Q: What does r²SCAN give for GaZn₁₁La (space group C2/m)?
A: The bulk modulus is 86 GPa.

Task: estimate the GGA-PBEsol result for MoPd12 (space group Im-3).
Answer: bulk modulus 191 GPa

Task: estimate the r²SCAN+rVV10 result for Sn2(SO4)F2·H2O (space group P21/c).
Answer: bulk modulus 26 GPa

Task: estimate the r²SCAN, Reuss's bound at 300 K result for θ-copper dialuminide (space group I4/mcm).
Answer: bulk modulus 107 GPa
In the lab, CuAl2 (I4/mcm) shows a bulk modulus of 117 GPa (powder, equation of state fit).